DFT results

Within PET-OMAD-S (machine-learned potential), scheelite-type MoSrO4 is found to have a compression modulus of 69 GPa. In the lab, it shows a bulk modulus of 72.6 GPa (adiabatic, Hill average from single-crystal elastic constants, ultrasonic pulse).
Within r2SCAN, Cu2ZnAl3 (space group Cmcm) is found to have a net magnetic moment μ of 0.00 μB per atom.
PdCs2I5Br (space group Fmm2, #42) was studied in r2SCAN, where its net magnetic moment μ equals 0.00 μB per atom.
Within phonons alone in PBEsol, at 300 K, Al2Ga2Na (space group I4/mmm, #139) is found to have an electron mean free path at room temperature of 19.9 nm.
The (010) surface of Fe3Co (space group Cmmm) (6.0 Å film) was studied in PBE, where its work function Φ equals 4.81 eV.
Within r2SCAN, ordered Mg0.5Hg0.5Pt (space group P4/mmm, #123) is found to have a formation energy of -0.52 eV per atom.
Within PBEsol, α-KHF2 (space group I4/mcm, #140) is found to have a lowest zone-centre optic mode frequency (negative when imaginary) of 103.0 cm^-1.
AlGeSbO6 (space group P312, #149) was studied in r2SCAN, where its ρ_calc equals 5.95 g/cm^3 and its crystal binding energy relative to isolated atoms equals 5.03 eV per atom.
zinc-blende Si0.5Ge0.5 (-1.6% biaxial strain in the (001) plane) was studied in PBEsol (remark: without LO-TO splitting), where its highest optical phonon frequency at Γ equals 420 cm^-1. As measured, Si0.5Ge0.5 (diamond-type random alloy, Fd-3m) has a highest zone-centre phonon of 490 cm⁻¹ (film, 300 K, Raman scattering).
Within HSE06, with the vacuum from r2SCAN+rVV10, the (0001) surface of TlAs4O6I (space group P6/mmm) is found to have a surface IP (HSE06, most stable facet) of 6.51 eV and a surface HSE06 electron affinity of 2.84 eV.
TaMoN2 (space group P-6m2) was studied in PET-OMAD-S (machine-learned potential), where its formation energy equals -0.86 eV per atom.
ordered Ta0.5Nb0.5W (space group Pmmm, #47) was studied in PBEsol, where its formation energy equals -0.06 eV per atom.
Within r2SCAN, BaHoNi2O6 (space group R3) (remark: 4f moments left out) is found to have a net magnetic moment μ of 0.10 μB per atom.
Within PBEsol, ordered Nb0.5Ta0.5Mo (space group Fm-3m, #225) is found to have a formation energy of -0.16 eV per atom.
AlB2N3 (space group Cmc21, #36) was studied in PET-OMAD-S (machine-learned potential), where its Voigt–Reuss–Hill shear modulus equals 201.1 GPa, its modulus of elasticity (Hill average) equals 490.0 GPa, its highest Γ-point phonon frequency of the simulation cell equals 997.3 cm^-1, its mixing enthalpy with respect to P63mc AlN and P63mc BN equals 152.1 meV atom⁻¹, its ν_VRH equals 0.218 and its Vickers hardness H_V from an empirical formula equals 30.37 GPa.
Al2H3P3O12 (space group P1, #1) was studied in r2SCAN, where its ρ_calc equals 2.15 g/cm^3, its energy relative to competing phases equals 23 meV atom⁻¹ and its crystal binding energy relative to isolated atoms equals 5.27 eV per atom.